{"formula": "SnIrRhHf", "sg": "F-43m", "xc": "r2SCAN", "minimum optical phonon frequency ω_min at the Γ point (imaginary modes negative) [cm-1]": 56.00}
{"formula": "Sc₂GeC", "sg": "R3m", "xc": "PBEsol", "minimum optical phonon frequency ω_min at the Γ point (imaginary modes negative) [cm-1]": 103.1}
{"formula": "Co₂CaGe₂", "sg": "I4/mmm", "case": "using the BaCo₂Ge₂ cell parameters", "xc": "PBEsol", "minimum optical phonon frequency ω_min at the Γ point (imaginary modes negative) [cm-1]": 90.87}
{"formula": "Heusler SnPd₂Lu", "case": "+1.5% [001]/[110] shear strain", "xc": "PBEsol", "minimum optical phonon frequency ω_min at the Γ point (imaginary modes negative) [cm-1]": 74.53, "electron-phonon coupling strength λ": 0.774, "conduction-electron mean free path at 300 K [nm]": 3.993, "measured": "unstrained SnPd2Lu (Fm-3m): electron–phonon coupling constant = 0.58 (polycrystal, by McMillan's formula, inverted McMillan formula from Tc and the Debye temperature)"}
{"formula": "TaYS₄", "sg": "P2/m", "xc": "HSE06+D3(BJ)", "minimum optical phonon frequency ω_min at the Γ point (imaginary modes negative) [cm-1]": -115.5}
{"formula": "CuPt-ordered AlGaAs₂", "xc": "r2SCAN", "minimum optical phonon frequency ω_min at the Γ point (imaginary modes negative) [cm-1]": 70.80, "directionally averaged lattice thermal conductivity κL at 300 K [W/(m·K)]": 43.04, "lattice thermal conductivity perpendicular to the c axis at 300 K [W/(m·K)]": 45.16, "c-axis lattice thermal conductivity at 300 K [W/(m·K)]": 38.79, "isotropic average of the lattice thermal conductivity tensor at 300 K in the absence of isotopic disorder [W/(m·K)]": 43.87, "measured": "Al0.5Ga0.5As (alloy, F-43m): thermal conductivity = 11 W/(m K) (alloy)"}
{"formula": "Al₃InP₃As", "sg": "Pmm2", "case": "under 4.5 GPa", "xc": "r2SCAN+D4", "minimum optical phonon frequency ω_min at the Γ point (imaginary modes negative) [cm-1]": 71.80, "average high-frequency dielectric constant": 7.911, "static refractive index n(0) averaged over directions": 2.813}
{"formula": "TiS", "sg": "P63/mmc", "case": "+1.5% shear strain between [11-20] and [1-100]", "xc": "vdW-DF2", "minimum optical phonon frequency ω_min at the Γ point (imaginary modes negative) [cm-1]": 204.6}
{"formula": "AlCu₂Ni₂", "sg": "I4/mmm", "xc": "PET-OMat-S (machine-learned potential)", "minimum optical phonon frequency ω_min at the Γ point (imaginary modes negative) [cm-1]": 153.5}
{"formula": "Pt₂NbMn", "sg": "P4/mmm", "xc": "PBEsol", "minimum optical phonon frequency ω_min at the Γ point (imaginary modes negative) [cm-1]": 90.76}
{"formula": "AuSr₂P", "sg": "R3m", "xc": "optB88-vdW", "minimum optical phonon frequency ω_min at the Γ point (imaginary modes negative) [cm-1]": 61.09}
{"formula": "CsBrCl₂", "sg": "R-3m", "xc": "PBEsol", "minimum optical phonon frequency ω_min at the Γ point (imaginary modes negative) [cm-1]": 53.09, "average high-frequency dielectric constant": 3.440, "static refractive index n(0) averaged over directions": 1.855, "birefringence Δn (ne − no)": 0.569}
{"formula": "CuRhTi", "sg": "C2/c", "xc": "HISS", "minimum optical phonon frequency ω_min at the Γ point (imaginary modes negative) [cm-1]": 67.68}
{"formula": "HI", "sg": "Cmc2₁", "case": "under 1 GPa", "xc": "PET-OMAD-S+D3(BJ) (machine-learned potential)", "minimum optical phonon frequency ω_min at the Γ point (imaginary modes negative) [cm-1]": 43.33}
{"formula": "NaBrF2", "sg": "P63/mmc", "case": "on the lattice of NaClF2", "xc": "r2SCAN", "minimum optical phonon frequency ω_min at the Γ point (imaginary modes negative) [cm-1]": -60.44, "average high-frequency dielectric constant": 2.453, "static refractive index n(0) averaged over directions": 1.566}
{"formula": "BeSe", "sg": "P4/nmm", "case": "+0.5% [100] uniaxial strain", "xc": "rVV10", "minimum optical phonon frequency ω_min at the Γ point (imaginary modes negative) [cm-1]": 124.4}
{"formula": "tetradymite (Bi₂Te₂S)", "case": "+3.6% [11-20]/[0001] shear strain", "xc": "r2SCAN+rVV10", "minimum optical phonon frequency ω_min at the Γ point (imaginary modes negative) [cm-1]": 34.80}
{"formula": "Sn4AsI5", "sg": "C2/m", "xc": "PBEsol", "minimum optical phonon frequency ω_min at the Γ point (imaginary modes negative) [cm-1]": 28.63}
{"formula": "PbHgCu₂S₄", "sg": "I-42m", "case": "biaxial ε∥ = +2%, (001) plane", "xc": "HSEsol", "minimum optical phonon frequency ω_min at the Γ point (imaginary modes negative) [cm-1]": 47.79}
{"formula": "Co2IrSi3", "sg": "P4/mmm", "case": "on the lattice of Ru2IrSi3", "xc": "HSE06", "minimum optical phonon frequency ω_min at the Γ point (imaginary modes negative) [cm-1]": 58.12}
{"formula": "PbClBr", "sg": "P4/nmm", "xc": "PBEsol", "minimum optical phonon frequency ω_min at the Γ point (imaginary modes negative) [cm-1]": 28.12}
{"formula": "PtAg₅", "sg": "Cmmm", "xc": "SevenNet-0 (machine-learned potential)", "minimum optical phonon frequency ω_min at the Γ point (imaginary modes negative) [cm-1]": 83.00}
{"formula": "Pd₆RhMn", "sg": "Fmmm", "xc": "MACE-MPA-0 (machine-learned potential)", "minimum optical phonon frequency ω_min at the Γ point (imaginary modes negative) [cm-1]": 85.04}
{"formula": "Mg4TeSe3", "sg": "Pm-3m", "case": "+1% biaxial strain in the (111) plane", "xc": "r2SCAN", "minimum optical phonon frequency ω_min at the Γ point (imaginary modes negative) [cm-1]": 61.39}